RbH2PO3 (rubidium dihydrogen phosphite) [P21/c, No. 14], O-site vacancy, at (0.33, 0.13, 0.76) on a 4e lattice site / r2SCAN with HSE06 band edges (remark: further charges may be stable) / transition level above valence band (+2/0): 2.94 eV / transition level below conduction band (+2/0): 5.16 eV
In2CuGa3O6 [C2/m], +1.5% biaxial strain in the (001) plane / MACE-MPA-0 (machine-learned potential) / lowest optical phonon at the zone centre (negative if imaginary): 47.71 cm⁻¹
Cs2Ag2PaTe4 [C2/m, No. 12] / r2SCAN+rVV10 / energy above hull: 0.0 meV/atom / cohesive energy: 3.71 eV/atom / density: 6.38 g/cm³ / formation energy with spin-orbit coupling: -0.951 eV/atom
ordered Hg0.75Zn0.25S0.5Se0.5 [P3m1, No. 156] / r²SCAN (remark: doubtful) / formation energy: -0.34 eV per atom
cubic gadolinium sesquioxide (110), outermost layer GdO2, subsurface O, from the bulk band edges / r²SCAN / surface electron affinity: 1.01 eV [lab value: Gd2O3 (Ia-3): surface electron affinity 2.5 eV]
CaPtN [P42/mmc], +4.5% biaxial strain in the (110) plane / GGA-PBEsol (remark: without LO-TO splitting) / highest zone-center phonon frequency: 883 cm⁻¹
Na4AuIBrCl [P2/m, No. 10], +1.6% uniaxial deformation along [001] / r²SCAN / longest distance from Au to its first shell of neighbours: 3.068 Å / mean transverse strain: -0.458 %
FeAl5 [I4/mcm] / r²SCAN / bulk modulus: 96 GPa
Zn6S2TeSe3 [P1, No. 1], +1.5% uniaxial deformation along [001] / GGA-PBEsol / lowest optical phonon at the zone centre (negative if imaginary): 53.95 cm⁻¹
amorphous Ti0.6Al0.4O1.31N0.33 on monolayer MoS2 / dielectric-dependent PBE0 (remark: a learned potential made the glass; this method failed its lab check) / calculated insulator gap: 4.106 eV
Mg30ZnCoO32 [P4/mmm, No. 123] / HSE / sizes of the largest moments within atomic spheres (Co): 2.62 μB
akimotoite (magnesium metasilicate), strained +2.25% in shear between [11-20] and [0001] / rigid-ion Morse (force field) / lowest optical phonon at the zone centre (negative if imaginary): 192.5 cm⁻¹
amorphous (ZnO)0.636(In2O3)0.136(SiO2)0.227 / r2SCAN+rVV10 (remark: a learned potential made the glass) / electronic dielectric constant: 3.66 / static dielectric constant: 12.7
Ta2MoTe6 [C2/m] / r2SCAN+rVV10 / states at Fermi level with spin-orbit coupling: 0.27 per eV per atom
Sr2UVS6 [P-1, No. 2] / r²SCAN / energy above hull: 43 meV/atom / cohesive energy: 4.97 eV/atom / density: 4.63 g/cm³ / formation energy with spin-orbit coupling: -1.831 eV/atom
V12MoSn3 [Pmmm, No. 47], 119Sn Mössbauer spectrum / r²SCAN / mean isomer shift against CaSnO3 or SnO2: 1.46 mm/s
EuAl3(BO3)4 (europium aluminium borate) [C2, No. 5], (100) slab, outermost layer O, subsurface half a layer of O, AlB, half a layer of O and O, from the bulk band edges / r²SCAN / surface electron affinity: 6.41 eV
Ru5GaGe4 [P4/mmm, No. 123] / r²SCAN / absorption of a small sphere in water (400 to 700 nm): 12 μm²/μm³ / absorption of a small sphere in water (700 to 1350 nm): 8.8 μm²/μm³
AcCuTeO6 [P312], +1.2% shear strain between [11-20] and [0001] / PBEsol0 / largest spin moment on one atom: 1.020 μB
MoGaAl [P1, No. 1] / r²SCAN / reflectance (450 nm): 46 % / reflectance (550 nm): 51 % / reflectance (633 nm): 51 % / reflectance (650 nm): 51 %
ordered SrTe0.25S0.75 [R-3m, No. 166], temp. 600 K / r2SCAN+rVV10 / lattice thermal conductivity: 2.4 W/(m K) / isotopically pure lattice thermal conductivity: 2.4 W/(m K) / lattice thermal conductivity in 100 nm grains: 1.8 W/(m K) / lattice thermal diffusivity: 1.7 mm²/s / isochoric heat capacity: 1.39 MJ/(m³ K) / heat capacity weighted anharmonic linewidth percent of frequency: 3.0
Al2Ge2O7 [Fd-3m] / r²SCAN / volume: 9.2 Å³ per atom [lab value: Al2Ge2O7 (C2/c): volume 11.39 Å³/atom (diffraction)]
Ta6O [C2/m, No. 12] / r²SCAN / electrons per atom (filled shells, Ta 5d): 3.9 / band centre from the Fermi level (filled shells, Ta 5d): -2.12 eV / electrons per atom (filled shells, O 2p): 4.8 / band centre from the Fermi level (filled shells, O 2p): -8.49 eV
Mn3PdAl4 [Pmmm] / r²SCAN (remark: metallic, and in good metals electrons carry most of the heat) / bulk over shear modulus: 1.56 / longitudinal sound speed: 5.96 km/s / transverse sound speed: 3.51 km/s / mean sound speed: 3.88 km/s / Debye temperature: 480 K / minimum lattice thermal conductivity: 1.2 W/(m K)
Ti4AsN2 [Cmcm, No. 63] / r²SCAN / electrons per atom (filled shells, N 2p): 4.2 / band centre from the Fermi level (filled shells, N 2p): -5.40 eV
Sr2GeTe4 [P21/m, No. 11] / r2SCAN+SOC / hole mass (harmonic mean over directions): 0.341 m_e
SmRu2Si2 [I4/mmm, No. 139] / r²SCAN (remark: metallic, and in good metals electrons carry most of the heat) / bulk over shear modulus: 1.72 / longitudinal sound speed: 5.79 km/s / transverse sound speed: 3.31 km/s / mean sound speed: 3.68 km/s / Debye temperature: 427 K / minimum lattice thermal conductivity: 1.0 W/(m K)
wolframite-type gallium orthotantalate [P2/c, No. 13] / r²SCAN / elastic constant (C44): 93.7 GPa / elastic constant (C55): 120 GPa / elastic constant (C66): 84.3 GPa / elastic constant (C15): -15.0 GPa / elastic constant (C25): -36.6 GPa / elastic constant (C35): -19.4 GPa
Au2Cu13 [P-1], (001) surface, 11.0 Å film / r²SCAN / mean distance to the nearest neighbour: 2.470 Å / distance between the film's outermost nuclei: 9.606 Å / shortest distance between two atoms: 2.395 Å
CsSc(SO4)2 [P-3m1, No. 164] / r²SCAN / distance to the next valence band: 0.00 eV
Sr2AgPuO6 [C2/m] / r²SCAN / hole mass (along b): 2.6 m_e / hole mass (at 2° from c): 5.5 m_e
Mn2GeI6 [P-31m, No. 162] / r2SCAN+rVV10 (remark: without LO-TO splitting) / highest zone-center phonon frequency: 182 cm⁻¹